With r2SCAN+rVV10, we obtain for Lu2MgSe4 (Fd-3m) a K$_{0}$ of 61 GPa.
Calculations on K3Tb(PO4)2 (P21/m) (at 300 K) with r2SCAN yield a frequency ω at which the normalized cumulative κ$_{L}$ of 100 nm grains reaches 50% of 56 1/cm and a frequency ω at which the normalized cumulative κ$_{L}$ of 100 nm grains reaches 90% of 199 1/cm.
Calculations on Rh$_{2}$CaB$_{2}$ (Fddd) with HSE06 with spin–orbit coupling yield an undoped Seebeck coefficient at 300 K of 3 uV/K, an undoped Seebeck coefficient at 600 K of 7 uV/K and an undoped Seebeck coefficient at 900 K of 13 uV/K.
Calculations on a C atom occupying an As lattice site in Rh$_{2}$Ti$_{2}$SbAs (Pm) (Wyckoff site 1a, x = 0.25, y = 0, z = 0.24) with DD-RSH-CAM yield an E(0/1+) - E$_{VBM}$ of 0.08 eV, an E$_{CBM}$ - E(0/1+) of 1.27 eV and an E$_{CBM}$ - E(1−/0) of 1.16 eV.
Calculations on SrMg2AuGa (I4mm) with r2SCAN yield a computed band-gap energy (incl. SOC) of 0.00 eV.
Calculations on a N atom occupying a Se lattice site in Bi$_{2}$Sr$_{2}$O$_{2}$Se$_{3}$ (C2/m) (at (0, 0, 0) on Wyckoff site 2a, growth optimized to form this defect) with r2SCAN with HSE06 band edges yield a formation energy at the VBM for charge state +1 of 3.45 eV and a formation energy at the VBM for charge state -1 of 3.71 eV.
With HSE06, we obtain for BiCd$_{2}$O$_{6}$As (Cmc2$_{1}$) a computed E$_{gap}$ of 3.70 eV.
Calculations on ZnMgO$_{2}$ (Pmmn) ((100) plane strained biaxially by +3%) with r2SCAN yield a computed direct gap E$_{g}$,dir of 3.174 eV. In experiments on ZnMgO2 (alloy, P63mc), the band gap is 4.5 eV (film).
With r2SCAN, we obtain for diamond (110) covered by NbAu$_{2}$ an interface energy E$_{int}$ of 3.85 J m⁻².
Calculations on UHo$_{2}$N$_{4}$ (Pbam) with r2SCAN shifted to the HSE06 gap yield a RI at 589 nm (along a) of 2.93, a refractive index along the b axis at 589 nm of 2.97 and a n$_{c}$(589 nm) of 2.88.
With r2SCAN+rVV10, we obtain for Tl$_{3}$In$_{2}$O$_{10}$H$_{5}$ (Pmn2$_{1}$) an enthalpy of formation of -1.21 eV per atom.
Calculations on the calcium selenite(001) surface (P2$_{1}$/c) (top layer O, then Ca) with r2SCAN yield a computed surface gap of 4.82 eV.
With HSE06, we obtain for Zn$_{2}$AgPt$_{3}$ (P4/mmm) a computed E$_{gap}$ of 0.00 eV.
With r2SCAN, we obtain for D022 VPd3 (I4/mmm) (at 600 K) (remark: metallic, and in good metals electrons carry most of the heat; the lattice part leaves out scattering by electrons, so may be too high) a lattice thermal conductivity κ$_{L}$ in the a direction of 3.2 W/m·K, a LTC along the b-axis of 3.2 W/m·K and a κ$_{lat}$ (c axis) of 3.3 W/m·K.
Calculations on gold triiodide (P2$_{1}$/c) with r2SCAN+rVV10 yield an enthalpy of formation of -0.03 eV per atom.
Calculations on Sr3ScRu2O9 (P21/c) with r2SCAN yield a net magnetic moment μ of 0.00 μB per atom.